{"formula": "zinc-blende CuCl", "sg": "F-43m", "xc": "revPBE+D3", "B0 [GPa]": 57, "expt.": "bulk modulus 40 GPa (zincblende)"}
{"formula": "Ni3Cu", "sg": "P63/mmc", "xc": "r2SCAN meta-GGA", "B0 [GPa]": 205}
{"formula": "ordered CdSe₀.₈S₀.₂", "sg": "P3m1", "xc": "r2SCAN meta-GGA", "B0 [GPa]": 53}
{"formula": "AuGaTe3", "sg": "P-1", "xc": "r2SCAN+rVV10", "B0 [GPa]": 24}
{"formula": "intermetallic Sr₂NiGa", "sg": "R3m", "xc": "r2SCAN+rVV10", "B0 [GPa]": 26}
{"formula": "ordered Ga₀.₂₅Al₀.₇₅N", "sg": "Pm", "xc": "r2SCAN meta-GGA", "B0 [GPa]": 208}
{"formula": "C16H15NO", "sg": "P1", "xc": "r2SCAN+rVV10", "B0 [GPa]": 11}
{"formula": "Au₄Se₄Br₃F", "sg": "P1", "xc": "GGA-PBEsol", "B0 [GPa]": 15}
{"formula": "Y₆Mg₂₃Se (yttrium magnesium selenide)", "sg": "Fm3̄m", "xc": "r2SCAN meta-GGA", "B0 [GPa]": 45}
{"formula": "marcasite-type FeP₂", "sg": "Pnnm", "xc": "r2SCAN meta-GGA", "B0 [GPa]": 188}
{"formula": "Sc₂HfN₃ (scandium hafnium nitride)", "sg": "Immm", "xc": "HSE06 hybrid DFT", "B0 [GPa]": 240}
{"formula": "Be₄Si₃CN₈", "sg": "P1", "xc": "r2SCAN meta-GGA", "B0 [GPa]": 251}
{"formula": "Ca2Pd3ZnGe4", "sg": "P-4m2", "xc": "r2SCAN meta-GGA", "B0 [GPa]": 93}
{"formula": "3R-MoS2", "sg": "R3m", "xc": "r2SCAN+rVV10", "B0 [GPa]": 58, "expt.": "bulk modulus 49 GPa (3-layer polytype, powder, 300 K, synchrotron X-ray diffraction)"}
{"formula": "intermetallic YbCoIn₅", "sg": "P4/mmm", "xc": "r2SCAN meta-GGA", "B0 [GPa]": 65}
{"formula": "IrI₃ (iridium iodide)", "sg": "C2/m", "xc": "rVV10", "B0 [GPa]": 25}
{"formula": "ErCr₂Si₂ (erbium chromium silicide)", "sg": "I4/mmm", "xc": "r2SCAN meta-GGA", "B0 [GPa]": 104}
{"formula": "InAlS₃ (indium aluminum sulfide)", "sg": "P6₁", "xc": "r2SCAN meta-GGA", "B0 [GPa]": 32}
{"formula": "intermetallic Ag₇Au", "sg": "Fm3̄m", "xc": "r2SCAN meta-GGA", "B0 [GPa]": 109}
{"formula": "Sc2Ru3Si4", "sg": "C2/c", "xc": "r2SCAN meta-GGA", "B0 [GPa]": 182}
{"formula": "GaAl2P3", "sg": "Cc", "xc": "r2SCAN meta-GGA", "B0 [GPa]": 89}
{"formula": "IrBaTeO₆", "sg": "P312", "xc": "r2SCAN meta-GGA", "B0 [GPa]": 99}
{"formula": "YIn3AlN5", "sg": "R3m", "xc": "r2SCAN meta-GGA", "B0 [GPa]": 141}
{"formula": "BaCaCoN₂ (barium calcium cobalt nitride)", "sg": "C2/m", "xc": "r2SCAN meta-GGA", "B0 [GPa]": 58}